r2SCAN meta-GGA predicts that intermetallic VPt9Al2 in P4/mmm has a site-projected magnetic moment of V of 1.32 μ_B.

r²SCAN+U predicts that Cu6FeO8 in Fm-3m has a site-projected magnetic moment of Fe of 4.08 μ_B.

r²SCAN+U predicts that Na6VF8 in Fm-3m has a site-projected magnetic moment of V of 2.26 μ_B.

r2SCAN meta-GGA predicts that the cesium potassium europium fluoride Cs2KEuF6 in P-1 has a site-projected magnetic moment of Eu of 5.87 μ_B.

r²SCAN+rVV10 predicts that LaYSb in P4/nmm has a site-projected magnetic moment of La of 0.16 μ_B and a site-projected magnetic moment of Y of -0.16 μ_B.

r2SCAN meta-GGA gives Nb2YbLiO6F in I-4m2 a site-projected magnetic moment of Yb of 0.31 μ_B.

r2SCAN meta-GGA predicts that intermetallic Ni4IrPt5 in P4/mmm has a site-projected magnetic moment of Ir of -0.10 μ_B.

r²SCAN+U+rVV10 predicts that CsTlCuCl6 in C2 has a site-projected magnetic moment of Cu of 0.60 μ_B.

r2SCAN meta-GGA predicts that intermetallic GdTi6Sn4 in R-3m has a site-projected magnetic moment of Gd of 7.15 μ_B and a site-projected magnetic moment of Ti of -0.90 μ_B.

r2SCAN meta-GGA gives the copper nickel tin sulfide CuNiSnS4 in Imma a site-projected magnetic moment of Cu of -0.08 μ_B and a site-projected magnetic moment of Ni of 1.00 μ_B.

r2SCAN meta-GGA predicts that the nickel cobalt sulfide NiCo2S4 in P4_122 has a site-projected magnetic moment of Ni of -0.61 μ_B.

r2SCAN meta-GGA predicts that Co2MnGe in P4/mmm has a site-projected magnetic moment of Co of 1.05 μ_B, a site-projected magnetic moment of Mn of 3.17 μ_B and a site-projected magnetic moment of Ge of -0.06 μ_B. When Co2MnGe (Fm-3m) is measured, the ordered moment is 0.93 μB (for Co, XMCD) and the ordered moment is 3.25 μB (for Mn, XMCD).

r2SCAN meta-GGA gives the barium calcium iridium oxide Ba3CaIrO6 in R-3c a site-projected magnetic moment of Ir of 0.47 μ_B.

r2SCAN meta-GGA gives intermetallic NaCaNi in P-3m1 a site-projected magnetic moment of Ni of 0.22 μ_B.

r2SCAN meta-GGA predicts that NaLiMnSe3 in P21/m has a site-projected magnetic moment of Mn of 3.39 μ_B.

r²SCAN+U predicts that the rubidium tungsten fluoride Rb2WF6 in P-3m1 has a site-projected magnetic moment of W of 0.95 μ_B and a site-projected magnetic moment of F of 0.03 μ_B.